formula	symmetry	system	measured	method	remark	result
Hf2TiInC	P2/m	Na substituting for Hf, 1 in 12	-	mBEEF	-	density of states within about 0.4 eV of the Fermi level 0.595 states/eV per atom
Eu2In	Pnma	151Eu Mössbauer spectrum	-	DFT-r2SCAN	-	mean isomer shift against EuF3 -7.2 mm/s
Ge3TeSeS4	-	sheet, on the lattice of Sn3TeSeS4	-	DFT-r2SCAN	doubtful	mean electron effective mass 0.35 electron masses
α-AlF3(10-14) slab	R-3c	-	-	DFT-r2SCAN	-	surface energy 1.17 J/m²
Nb4NiBi2	I4/mcm	-	-	DFT-r2SCAN	-	absorption of a small sphere in water (400 to 700 nm) 11 μm²/μm³; absorption of a small sphere in water (700 to 1350 nm) 4.4 μm²/μm³
YSeF	P4/nmm	-	-	DFT-r2SCAN	-	formation energy -3.20 eV per atom
magnesium platinum oxide (Mg2Pt3O8)	C2/m	C_O, Wyckoff position 4i (0.1, 0, 0.36)	-	r²SCAN with HSE06 band edges	further charges may be stable	zero phonon line (hole capture at charge -1) 2.03 eV; relaxation energy (hole capture at charge -1) 0.52 eV; mean phonon energy (hole capture at charge -1) 64 meV; lower bound on the Huang Rhys factor (hole capture at charge -1) 8.1; classical barrier to nonradiative capture (hole capture at charge -1) 1.08 eV; emission peak if radiative (hole capture at charge -1) 1.51 eV
amorphous Ge0.25Sb0.05Te0.53S0.17	-	-	-	r²SCAN+rVV10	a learned potential made the glass; this method failed its lab check; its conductivities tend to be low	Allen-Feldman thermal conductivity at 300 K 0.127 W/(m K); thermal diffusivity at 300 K 0.105 mm²/s
rubidium yttrium sulfide (RbYS2)	P63/mmc	+0.75% (10-10) biaxial strain	RbYS2 (R-3m): band gap 4.04 eV (doped, band edge in photoluminescence excitation)	DFT-HSE06	-	calculated band gap 3.33 eV
bismuth tantalum oxide (Bi7Ta3O18)	C2/m	-	-	r²SCAN shifted to the HSE06 gap + SOC	-	refractive index at long wavelengths 2.37; electronic permittivity 5.63; refractive index at 589 nm 2.48; birefringence at long wavelengths 0.066; birefringence at 589 nm 0.071; Abbe number 17
Sr2CoPoO6	P21/c	-	-	r²SCAN+U	-	hole mass (normal to the ab plane) 1.1 m_e; hole mass (along a) 1.7 m_e; hole mass (along b) 1.7 m_e
cesium mercury bromide (Cs2HgBr4)	P21/c	-	-	DFT-r2SCAN	-	formation energy -1.45 eV per atom
Zn0.6875Cd0.3125S0.8125Te0.1875/ZnSe0.5Te0.5 on MgS(001)	-	-	-	HSE06 + SOC	-	electron barrier from the first layer into the second 0.598 eV; hole barrier from the first layer into the second -0.782 eV; calculated first layer's gap 2.096 eV; calculated second layer's gap 1.912 eV
strontium calcium oxide (Sr5CaO6)	C2/m	(131) slab	-	DFT-r2SCAN	-	surface semilocal ionisation energy 4.02 eV; surface semilocal electron affinity 0.19 eV
scandium chloride (ScCl)	R-3m	-	-	DFT-r2SCAN	-	mean spins with what they induce (Sc) 0.83 μB
RbTlGa2Cl8	R-3	-	-	r²SCAN shifted to the HSE06 gap + SOC	-	onset of direct absorption at 1 per μm 5.95 eV; calculated onset above band gap 0.17 eV; onset of direct absorption at 10 per μm 5.95 eV; direct absorption at 589 nm 0.00 per μm; efficiency of an ideal solar cell 0.5 μm thick by direct absorption 0.0 %